Simulation summary

Co3Pt2Ga8 intermetallic (Cmmm, no. 65) / DFT-r2SCAN / Drude plasma frequency: 4.15 eV / √⟨v_F²⟩: 5.82 ×10⁵ m/s / ρ_0λ product: 18.0 ×10⁻¹⁶ Ω m² / minimum plasma frequency: 3.39 eV / max. plasma freq.: 5.33 eV / ρλ along the most favorable axis: 11.7 ×10⁻¹⁶ Ω m²
Y2Sc2Zr2BeB11 (P-6m2) / DFT-r2SCAN / formation energy per atom: -0.76 eV atom⁻¹
Cs4Rb2BiSb (cesium rubidium bismuth antimonide) (P-6m2, no. 187) / r2SCAN+rVV10 / energy separation ΔE to the next valence band: 0.03 eV
Bi2Ge3O9 (P63/m, no. 176) / B3LYP / modulus of elasticity in shear (isotropic): 29.3 GPa / tensile modulus (isotropic): 68.3 GPa / aggregate Poisson's ratio: 0.165 / elastic stiffness coefficient c11: 86.5 GPa / elastic stiffness coefficient c12: 5.4 GPa / elastic stiffness coefficient c13: 17.0 GPa
double perovskite Ca2FeOsO6 (P21/c), Ta substituting for Os, 1 in 4 / DFT-r2SCAN (remark: doubtful) / computed largest eigenvalue gap in the neighborhood of the Fermi level: 0.890 eV / computed HOMO-LUMO gap: 0.890 eV [measured: undoped Ca2FeOsO6 (P21/c): band gap 1.2 eV]
Sr2Al3O6F (P-1, no. 2) / DFT-r2SCAN / elastic tensor component C45: 3.9 GPa / elastic tensor component C46: -0.4 GPa / elastic tensor component C56: 0.1 GPa
UPt2 (Cmcm) / WC / net spin moment: 0.37 Bohr magnetons per atom
C10H8Br2CdN2 (C2/c) / r2SCAN+rVV10 / electron effective mass m_e* at 7° from c: 1.6 m₀ / m_e* at 7° from the (100) plane normal: 12 m₀ / electron m* (∥ b): 21 m₀
indium gallium zinc oxide (P2/m, no. 10), complex of lithium at the zinc position and a gallium antisite on the zinc site, ordered arrangement of the alloy atoms / DFT-HSE06 / net magnetic moment of the defect with charge +1: 1 Bohr magnetons / net magnetic moment of the defect with charge 0: 0 Bohr magnetons
Ba2LaTaO6 (barium lanthanum tantalum oxide) (R-3, no. 148), strontium at the lanthanum position, sublattice concentration 1/4 / DFT-r2SCAN / computed largest eigenvalue gap in the neighborhood of the Fermi level: 4.208 eV / computed HOMO-LUMO gap: 0.000 eV
MnTaO4 (manganese tantalum oxide) (P21/c, no. 14) / DFT-r2SCAN / D_calc: 7.49 g/cm³ / formation energy with respect to competing phases: 27 meV/atom / cohesive energy per atom: 6.40 eV atom⁻¹
CaSnO3 (R-3) / DFT-HSE06 / lowest optical phonon frequency at Γ (imaginary shown as negative): 158.3 cm-1
KV4O8 (potassium vanadium oxide) (C2/m, no. 12) / r2SCAN+U / energy above the hull (EAH): 2 meV/atom / D_calc: 4.22 g/cm³
BiCuO2 (bismuth copper oxide) (P21/m, no. 11), copper monovacancy, in the growth limit that most favours this defect / r2SCAN+rVV10 with HSE06 band edges / ΔH_f (E_F = E_VBM + E_g/2): 0.95 eV
TaMo3Se6Te2 (Cm), neutral Se vacancy (site 3 of 6), 24-atom cell, from the pure elements / PET-MAD-S 1.6 (machine-learned potential) (remark: doubtful: it includes the strain energy of another functional's geometry) / E_form: 3.37 eV
strontium iron arsenide (I4/mmm, no. 139) / DFT-r2SCAN / net spin moment: 0.00 Bohr magnetons per atom
Sc2OBr3 (C2/m, no. 12) / r2SCAN+rVV10 / electron m* (∥ b): 2.1 m₀ / electron m* at 19° relative to the a axis: 2.9 m₀ / electron effective mass along a direction 19° from the reciprocal axis c*: 7.5 m₀
Y6P5Se (C2/m, no. 12), (010) face, outermost layer Y2PSe, subsurface Y2P2 / DFT-r2SCAN / work function: 3.09 eV
CaF2-type iron disilicide / DFT-r2SCAN / modulus of rigidity: 37 GPa / elastic modulus: 104 GPa [measured: FeSi2 (Cmce): Young's modulus 205 GPa]
Sc2GeSe (R-3m, no. 166) / SCAN / formation energy per atom: -1.40 eV atom⁻¹
SrTi(BO3)2 (R-3, no. 148) / DFT-r2SCAN / high-frequency dielectric constant ε_∞: 3.72 / ionic part of the relative permittivity: 10.9 / index of refraction: 1.93 / refractive index anisotropy (Δn): 0.229 / below-bandgap Fresnel reflectance: 0.101 / α_e: 12.8 Å³ per formula unit
WNi3Pd2 intermetallic (Cmmm, no. 65) / DFT-r2SCAN / 5d-projected local density of states at the Fermi level per eV per tungsten atom: 0.83 / 3d-projected local density of states at the Fermi level per eV per nickel atom: 0.38 / 4d-projected local density of states at the Fermi level per eV per palladium atom: 0.38
Cs4UO2(CO3)3 (C2/c, no. 15) / DFT-r2SCAN / density-of-states mass of conduction electrons: 49 m₀ / electron effective density of states (Nc) at room temperature: 8.7e+21 per cm³ / spacing of the two lowest CBs: 0.00 eV / density of states effective mass of holes: 20 m₀ / N_V (300 K): 2.2e+21 per cm³ / energy separation ΔE to the next valence band: 0.00 eV
Y5Rh4Ga intermetallic (P4/mmm, no. 123) / DFT-r2SCAN / reflectivity (450 nm): 40 % / reflectivity (550 nm): 42 % / reflectivity (633 nm): 53 % / reflectivity (650 nm): 55 %